Calculated properties

crystal  space group  case  experiment  functional  remark  calculated VBM–CBM gap [eV]
VSe  P6<sub>3</sub>/mmc, hexagonal  -  -  DFT-HSE06  not the ground state; doubtful  1.3
Ag<sub>2</sub>AuF  R3m, rhombohedral  -  -  DFT-HSE06  -  0.0
Ba<sub>5</sub>SrLa<sub>2</sub>Fe<sub>4</sub>O<sub>15</sub>  Cc, monoclinic  -  -  DFT-HSE06  -  3.9
Ac<sub>2</sub>S<sub>3</sub>  Pnma, orthorhombic  -  -  DFT-HSE06  -  2.1
In<sub>2</sub>ZrSe<sub>3</sub>  P2<sub>1</sub>/m, monoclinic  -  -  DFT (LDA)  -  0.0
Pt3TeSe5  R3  -  -  rev-vdW-DF2  -  0.0
AsOF  P2<sub>1</sub>/c, monoclinic  -  -  DFT-HSE06  -  5.4
LiSr<sub>4</sub>Tl<sub>3</sub>  R-3m, rhombohedral  -  -  DFT-r2SCAN  -  0.0
Li<sub>3</sub>SbS<sub>3</sub>  R-3, rhombohedral  +2% (0001) biaxial strain  -  DFT-HSE06  -  2.8
Rh3Zn2As  P-3m1  -  -  DFT-r2SCAN  -  0.0
GdRuZnB<sub>6</sub>  Pbam, orthorhombic  -  -  DFT-HSE06  -  0.9
CuWO<sub>4</sub>  P-1, triclinic  -  band gap = 2.3 eV (triclinic, wolframite-related, 300 K, optical absorption)  DFT-HSE06  -  3.7
RbH<sub>2</sub>SBr  Pmma, orthorhombic  -  -  DFT-HSE06  -  5.3
CsNaBr<sub>2</sub>  P4/nmm, tetragonal  -0.75% (001) biaxial strain  -  rev-vdW-DF2  -  3.7
Y<sub>6</sub>MoO<sub>12</sub>  R-3, rhombohedral  +4.5% shear, axes [11-20] and [1-100]  -  DD-RSH-CAM+SOC  -  4.8
NbMoS4  R-3m  2 + 2 superlattice  -  r2SCAN+D3(BJ)  -  0.0
BaC<sub>4</sub>O<sub>4</sub>  I4/mcm, tetragonal  -  -  HSEsol  -  4.1
Pb<sub>4</sub>Sn<sub>2</sub>TaAsO<sub>13</sub>  C2, monoclinic  -  -  r2SCANh  -  2.5
Ca<sub>3</sub>Mg<sub>2</sub>Cu  Cmcm, orthorhombic  -  -  DFT-r2SCAN  -  0.0
γ-Si3N4  Fd-3m  -  band gap = 4.85 eV (powder, soft X-ray emission and absorption)  DFT-r2SCAN  -  4.0
Co3RuS8  R-3  -  -  DFT-HSE06  -  0.0
CdZn4Se5  R3m  -  Cd0.2Zn0.8Se (alloy, zincblende, F-43m): band gap = 2.37 eV (film, 300 K, spectroscopic ellipsometry)  DFT-HSE06  -  1.9
V2ReS6  Cm  -  -  vdW-DF-C09  -  0.0
Ba<sub>2</sub>CdSe<sub>2</sub>F<sub>2</sub>  P-4m2, tetragonal  +3.6% shear, axes [100] and [001]  -  DFT-HSE06  -  2.9